Simulation summary

Q: What does r²SCAN give for the molybdenum nickel boride MoNi₂B₄ (Immm, #71)?
A: The E_hull is 49 meV atom⁻¹, the energy of cohesion is 5.96 eV per atom, the total DOS at the Fermi energy is 0.41 per eV per atom, the bare Sommerfeld coefficient is 6.79 mJ/(mol K²) and the crystal density is 7.31 g/cm3.

Q: What does r²SCAN give for NiRu₂ intermetallic (Cmcm, #63)?
A: The E_hull is 68 meV atom⁻¹, the energy of cohesion is 5.68 eV per atom, the total DOS at the Fermi energy is 1.12 per eV per atom, the bare Sommerfeld coefficient is 7.89 mJ/(mol K²) and the crystal density is 11.54 g/cm3.

Task: estimate the r²SCAN result for CaPd₅ intermetallic (P6/mmm, #191).
Answer: E_hull 8 meV atom⁻¹, energy of cohesion 4.14 eV per atom, total DOS at the Fermi energy 0.89 per eV per atom, bare Sommerfeld coefficient 12.54 mJ/(mol K²) and crystal density 8.85 g/cm3

Q: What does r²SCAN give for Zr₈Ni₂₁ intermetallic (P1̄, #2)?
A: The E_hull is 31 meV atom⁻¹, the energy of cohesion is 5.35 eV per atom, the total DOS at the Fermi energy is 0.67 per eV per atom, the bare Sommerfeld coefficient is 46.1 mJ/(mol K²) and the crystal density is 8.47 g/cm3.
In the lab, it shows a Sommerfeld coefficient of 72 mJ/(mol K²) (Ni21Zr8 type).

Task: estimate the r²SCAN result for Ta2Rh4Zn3 (C2/m).
Answer: E_hull 61 meV atom⁻¹, energy of cohesion 5.21 eV per atom, total DOS at the Fermi energy 0.35 per eV per atom, bare Sommerfeld coefficient 7.38 mJ/(mol K²), crystal density 12.36 g/cm3 and ΔHf (incl. SOC) -0.536 eV per atom

Task: estimate the r²SCAN result for ScSrAsH₂ (Cmcm, #63).
Answer: E_hull 0.0 meV atom⁻¹, energy of cohesion 3.76 eV per atom, total DOS at the Fermi energy 0.005 per eV per atom, bare Sommerfeld coefficient 0.055 mJ/(mol K²) and crystal density 4.08 g/cm3

Task: estimate the r²SCAN result for ThAl₂ intermetallic (P6/mmm, #191).
Answer: E_hull 0.0 meV atom⁻¹, energy of cohesion 4.88 eV per atom, total DOS at the Fermi energy 0.15 per eV per atom, bare Sommerfeld coefficient 1.08 mJ/(mol K²), crystal density 6.75 g/cm3 and ΔHf (incl. SOC) -0.513 eV per atom
As measured, it has a density of 6.822 g/cm³ (X-ray density) and a formation enthalpy of -140 kJ/mol, or -0.485 eV/atom (298 K, direct synthesis calorimetry).

Q: What does r²SCAN give for the scandium nickel germanide ScNiGe₃ (Cmmm, #65)?
A: The E_hull is 39 meV atom⁻¹, the energy of cohesion is 4.53 eV per atom, the total DOS at the Fermi energy is 0.27 per eV per atom, the bare Sommerfeld coefficient is 3.15 mJ/(mol K²) and the crystal density is 6.36 g/cm3.

Q: What does r²SCAN give for Sr₃Ag₉In₂ intermetallic (Immm, #71)?
A: The E_hull is 46 meV atom⁻¹, the energy of cohesion is 2.81 eV per atom, the total DOS at the Fermi energy is 0.45 per eV per atom, the bare Sommerfeld coefficient is 14.7 mJ/(mol K²) and the crystal density is 7.41 g/cm3.

Q: What does r²SCAN give for MoCrRhIr (Pmmm)?
A: The E_hull is 71 meV atom⁻¹, the energy of cohesion is 5.59 eV per atom, the total DOS at the Fermi energy is 0.73 per eV per atom, the bare Sommerfeld coefficient is 6.88 mJ/(mol K²), the crystal density is 13.08 g/cm3 and the ΔHf (incl. SOC) is -0.174 eV per atom.

Task: estimate the r²SCAN result for pyrite-type palladium disulfide (PdS2) (Pa3̄, #205).
Answer: E_hull 75 meV atom⁻¹, energy of cohesion 3.61 eV per atom, total DOS at the Fermi energy 0.61 per eV per atom, bare Sommerfeld coefficient 4.32 mJ/(mol K²) and crystal density 5.44 g/cm3
Experiment gives PdS2 (orthorhombic, Pbca) a density of 4.71 g/cm³.

Q: What does r²SCAN give for Cu₄InGa intermetallic (C2/m, #12)?
A: The E_hull is 85 meV atom⁻¹, the energy of cohesion is 3.47 eV per atom, the total DOS at the Fermi energy is 0.28 per eV per atom, the bare Sommerfeld coefficient is 3.96 mJ/(mol K²) and the crystal density is 8.51 g/cm3.

Q: What does r²SCAN give for HoPdSn intermetallic (P6̄2m, #189) (remark: 4f levels left out)?
A: The E_hull is 0.0 meV atom⁻¹, the total DOS at the Fermi energy is 0.32 per eV per atom, the bare Sommerfeld coefficient is 2.28 mJ/(mol K²), the crystal density is 10.11 g/cm3 and the ΔHf (incl. SOC) is -0.988 eV per atom.

Q: What does r²SCAN give for Li3La3InSi2 (P-62m)?
A: The E_hull is 0.0 meV atom⁻¹, the energy of cohesion is 3.73 eV per atom, the total DOS at the Fermi energy is 0.28 per eV per atom, the bare Sommerfeld coefficient is 5.94 mJ/(mol K²) and the crystal density is 4.49 g/cm3.

Task: estimate the r2SCAN+U result for the barium strontium iron oxide BaSrFe₂O₆ (P4/mmm, #123).
Answer: E_hull 26 meV atom⁻¹, total DOS at the Fermi energy 0.14 per eV per atom, bare Sommerfeld coefficient 3.2 mJ/(mol K²) and crystal density 6.03 g/cm3

Task: estimate the r²SCAN result for Mg2RuIr5B2 (P4/mbm).
Answer: E_hull 45 meV atom⁻¹, energy of cohesion 6.14 eV per atom, total DOS at the Fermi energy 0.28 per eV per atom, bare Sommerfeld coefficient 6.6 mJ/(mol K²), crystal density 14.22 g/cm3 and ΔHf (incl. SOC) -0.351 eV per atom

Q: What does r²SCAN give for the titanium tin sulfide Ti₅Sn₃S (P6₃/mcm, #193)?
A: The E_hull is 0.0 meV atom⁻¹, the energy of cohesion is 4.72 eV per atom, the total DOS at the Fermi energy is 0.61 per eV per atom, the bare Sommerfeld coefficient is 12.96 mJ/(mol K²), the crystal density is 6.49 g/cm3 and the ΔHf (incl. SOC) is -0.706 eV per atom.

Q: What does r²SCAN give for the nickel rhodium antimonide Ni₂RhSb (P4/mmm, #123)?
A: The E_hull is 91 meV atom⁻¹, the energy of cohesion is 4.49 eV per atom, the total DOS at the Fermi energy is 0.52 per eV per atom, the bare Sommerfeld coefficient is 4.88 mJ/(mol K²), the crystal density is 10.53 g/cm3 and the ΔHf (incl. SOC) is -0.166 eV per atom.

Task: estimate the r²SCAN result for Zr₄MoIr₃ intermetallic (I4/mmm, #139).
Answer: E_hull 9 meV atom⁻¹, energy of cohesion 6.99 eV per atom, total DOS at the Fermi energy 0.40 per eV per atom, bare Sommerfeld coefficient 7.60 mJ/(mol K²), crystal density 12.06 g/cm3 and ΔHf (incl. SOC) -0.761 eV per atom

Q: What does r²SCAN give for Y₆NiRu intermetallic (Pmc2₁, #26)?
A: The E_hull is 14 meV atom⁻¹, the energy of cohesion is 4.69 eV per atom, the total DOS at the Fermi energy is 1.12 per eV per atom, the bare Sommerfeld coefficient is 21.12 mJ/(mol K²) and the crystal density is 5.37 g/cm3.

Q: What does r²SCAN give for BaAg₉In₄ intermetallic (I4/mcm, #140)?
A: The E_hull is 7 meV atom⁻¹, the energy of cohesion is 2.86 eV per atom, the total DOS at the Fermi energy is 0.45 per eV per atom, the bare Sommerfeld coefficient is 14.7 mJ/(mol K²) and the crystal density is 8.67 g/cm3.

Q: What does r²SCAN give for Ce4O3N (Pm-3m)?
A: The E_hull is 10 meV atom⁻¹, the energy of cohesion is 6.41 eV per atom, the total DOS at the Fermi energy is 0.55 per eV per atom, the bare Sommerfeld coefficient is 10.40 mJ/(mol K²) and the crystal density is 8.10 g/cm3.

Q: What does r²SCAN give for Ba₆AgIn intermetallic (I4/mmm, #139)?
A: The E_hull is 20 meV atom⁻¹, the energy of cohesion is 2.41 eV per atom, the total DOS at the Fermi energy is 0.41 per eV per atom, the bare Sommerfeld coefficient is 7.84 mJ/(mol K²) and the crystal density is 4.19 g/cm3.

Q: What does r²SCAN give for the calcium magnesium germanide CaMg₃Ge₂ (C2/m, #12)?
A: The E_hull is 122 meV atom⁻¹, the energy of cohesion is 2.88 eV per atom, the total DOS at the Fermi energy is 0.26 per eV per atom, the bare Sommerfeld coefficient is 3.72 mJ/(mol K²) and the crystal density is 3.19 g/cm3.

Q: What does r2SCAN+rVV10 give for Zr₄PTe₄ (C2/m, #12)?
A: The E_hull is 0.0 meV atom⁻¹, the energy of cohesion is 5.40 eV per atom, the total DOS at the Fermi energy is 0.30 per eV per atom, the bare Sommerfeld coefficient is 6.48 mJ/(mol K²), the crystal density is 6.58 g/cm3 and the ΔHf (incl. SOC) is -1.229 eV per atom.

Task: estimate the r2SCAN+rVV10 result for the lanthanum copper telluride La₆CuTe₅ (C2/m, #12).
Answer: E_hull 20 meV atom⁻¹, energy of cohesion 5.04 eV per atom, total DOS at the Fermi energy 0.58 per eV per atom, bare Sommerfeld coefficient 16.4 mJ/(mol K²), crystal density 6.45 g/cm3 and ΔHf (incl. SOC) -1.536 eV per atom

Q: What does r²SCAN give for SrAgIn (Pnma)?
A: The E_hull is 16 meV atom⁻¹, the energy of cohesion is 2.80 eV per atom, the total DOS at the Fermi energy is 0.40 per eV per atom, the bare Sommerfeld coefficient is 2.82 mJ/(mol K²) and the crystal density is 6.33 g/cm3.

Task: estimate the r²SCAN result for Ca₃Pd₃Cu₂ intermetallic (Cmcm, #63).
Answer: E_hull 74 meV atom⁻¹, energy of cohesion 3.76 eV per atom, total DOS at the Fermi energy 0.35 per eV per atom, bare Sommerfeld coefficient 6.56 mJ/(mol K²) and crystal density 5.81 g/cm3

Task: estimate the r²SCAN result for the gold tin germanide Au₄SnGe₂ (C2/m, #12).
Answer: E_hull 93 meV atom⁻¹, energy of cohesion 3.47 eV per atom, total DOS at the Fermi energy 0.34 per eV per atom, bare Sommerfeld coefficient 5.67 mJ/(mol K²), crystal density 12.03 g/cm3 and ΔHf (incl. SOC) 0.049 eV per atom

Q: What does r²SCAN give for Cr₂Ni₆Rh intermetallic (Fmmm, #69)?
A: The E_hull is 57 meV atom⁻¹, the energy of cohesion is 4.46 eV per atom, the total DOS at the Fermi energy is 1.04 per eV per atom, the bare Sommerfeld coefficient is 22.05 mJ/(mol K²) and the crystal density is 9.04 g/cm3.

Q: What does r²SCAN give for BaCaMg2Ni (P4/mmm)?
A: The E_hull is 89 meV atom⁻¹, the energy of cohesion is 2.46 eV per atom, the total DOS at the Fermi energy is 0.59 per eV per atom, the bare Sommerfeld coefficient is 6.90 mJ/(mol K²) and the crystal density is 3.27 g/cm3.

Task: estimate the r²SCAN result for Ag₃Ga intermetallic (Pmmn, #59).
Answer: E_hull 24 meV atom⁻¹, energy of cohesion 2.85 eV per atom, total DOS at the Fermi energy 0.31 per eV per atom, bare Sommerfeld coefficient 2.96 mJ/(mol K²) and crystal density 9.66 g/cm3